Simulation summary

compound; symmetry; case; functional; result; experiment
HgPo (mercury polonide); Fm-3m, No. 225; -; HSE06+D3; V/N 28.4 Å³/atom; volume = 30.52 Å³/atom (diffraction)
LiYbAlF6; P-31c; electrons; HSE06 with spin–orbit coupling; "thermopower S with 1e+18 carriers/cm³ at 300 K -416 μV K⁻¹; thermopower S with 1e+19 carriers/cm³ at 300 K -223 μV K⁻¹; thermopower S with 1e+20 carriers/cm³ at 300 K -73 μV K⁻¹"; -
molybdenum trioxide-II; P2_1/m, No. 11; at 300 kelvin; r²SCAN+rVV10; "third-order force as a percentage of the second-order force for classical thermal displacements 14; percentage contribution of four-phonon processes to the scattering of heat-carrying phonons 9; off-diagonal contribution to lattice thermal conductivity in percent 3"; -
BaRh4S8; C2/m, No. 12; -; DFT (r2SCAN); "m*_h (2° off [10−1]) 1.6 m_0; m*_h (21° off [101]) 2.3 m_0; m_h* along b 2.7 m_0"; -
Te2I (ditellurium iodide); Pnma, No. 62; -; r²SCAN+rVV10; "conduction-band density-of-states effective mass 0.36 m_0; effective density of states for electrons at T = 300 K 5.4e+18 cm⁻³; splitting between the lowest and second-lowest conduction bands 0.03 eV; effective hole mass 0.53 m_0; m_dh* 0.89 m_0; valence band effective density of states N_v at 300 K 2.1e+19 cm⁻³"; -
Fe5CoGa2; Pbam; -; PBEsol+DMFT at 600 K with a fixed double counting; "percentage of magnetic-ion-derived states at the poorer edge of the DMFT gap E_g, reported as 0 if E_g is zero or set by a wide band 0.00 %; average long-lived magnetic moment of the Fe atoms from DMFT 1.85 μ_B"; -
infinite-layer CaCuO2; -; -; DFT (r2SCAN); "lattice parameter along the a axis 3.833 Å; length of lattice vector c 3.164 Å; calculated density 4.844 g cm⁻³; mean distance to the closest neighbouring atom 2.059 Å; shortest Ca–neighbor distance in the first coordination shell 2.485 Å; d_max from Ca to its first coordination shell 2.485 Å"; a = 3.853, c = 3.177 Å (powder)
Pb2B5O9Br; Pnn2; -; DFT (r2SCAN); "distance to the convex hull 0.0 meV/atom; cohesive energy E_c 6.03 eV per atom; calculated density 5.30 g cm⁻³; formation energy with SOC -2.250 eV per atom"; -
B2Ta2Ti; P4/mbm, No. 127; -; DFT (r2SCAN); "principal EFG component V_zz at the Ti site 1.72 ×10²¹ V/m²; quadrupole asymmetry parameter for titanium 0.00; absolute value of eQV_zz/h at the titanium nucleus 10.2 MHz; Ti NQR frequency ν_NQR (highest line) 2.20 MHz; principal EFG component V_zz at the Ta site 8.21 ×10²¹ V/m²; quadrupole asymmetry parameter for tantalum 0.66"; -
Fe2MnSn; I4mm, No. 107; -; DFT (r2SCAN); "Im ε_inter at ħω = 0.5 eV 73; Im ε_inter at ħω = 0.75 eV 47; Im ε_inter at ħω = 1 eV 39; Im ε_inter at ħω = 1.25 eV 26; Im ε_inter at ħω = 1.5 eV 23; Im ε_inter at ħω = 2 eV 23"; -
ScSb3Te6; R-3m; -; r²SCAN+rVV10; directionally averaged linear thermal expansion coefficient α_L at 1000 K 14.2 10⁻⁶/K; -
ordered In0.5Al0.5S; I4/mcm, No. 140; -; RPA@r²SCAN; formation energy per atom -1.11 eV per atom; -